DFT results

B19 MoPt; HSE06 hybrid DFT; theoretical band gap 0.00 eV
tetragonal Al2 Cu2 Ti1 [I4/mmm, No. 139]; HSE06 hybrid DFT; theoretical band gap 0.00 eV
orthorhombic Cs2 Mg3 Te4 [Ibam, No. 72]; r2SCANh; theoretical band gap 3.61 eV
rhombohedral Bi2 Li1 S6 Ta1 [R3, No. 146]; HSE06 hybrid DFT; theoretical band gap 1.81 eV
cubic O6 Po1 Ra2 Zn1 [Fm3̄m, No. 225]; r2SCAN meta-GGA; theoretical band gap 0.00 eV
rhombohedral In1 Te1 [R3̄m, No. 166], -1.6% (0001) biaxial strain; r2SCAN+D3(BJ) (remark: doubtful: two programs disagree under rev-vdW-DF2); theoretical band gap 0.76 eV; vs measured: unstrained In1 Te1 (tetragonal TlSe-type, I4/mcm): band gap = 0.4 eV (77 K, scanning tunnelling spectroscopy)
monoclinic In1 O9 Ta3 [P2₁/m, No. 11]; HSE06 hybrid DFT; theoretical band gap 4.50 eV
zinc-blende AlAs, shear strain of +3% between the [001] and [110] directions; RS-DDH; theoretical band gap 1.97 eV; vs measured: unstrained AlAs (F-43m): band gap = 2.16 eV
monoclinic As2 Cs2 Ga2 O1 [C2/m, No. 12], shear strain of +2.25% between the [100] and [010] directions; PBE0; theoretical band gap 2.34 eV
cubic Fe1 Zn1 Zr2 [Fm3̄m, No. 225]; r2SCAN meta-GGA; theoretical band gap 0.00 eV
tetragonal Ba2 Ir3 Rh1 Sn4 [P4̄m2, No. 115]; HSE06 hybrid DFT; theoretical band gap 0.00 eV
rhombohedral Ca1 Cu2 Pt1 [R3m, No. 160], constrained to the CaNiCu₂ lattice; HISS; theoretical band gap 0.00 eV
RbYS2 [R-3m], at 2 GPa; HSE06@PBE; theoretical band gap 3.21 eV; vs measured: RbYS2 (R-3m): band gap = 4.04 eV (doped, band edge in photoluminescence excitation)
monoclinic GeP [C2/m]; r2SCAN0; theoretical band gap 2.43 eV; vs measured: band gap = 0.9 eV
tetragonal Al2 Au1 Cu1 Te4 [I4̄, No. 82]; HSE06 hybrid DFT; theoretical band gap 1.80 eV
tetragonal Al1 Ba1 In1 Si1 [I4/mmm, No. 139]; r2SCAN meta-GGA; theoretical band gap 0.00 eV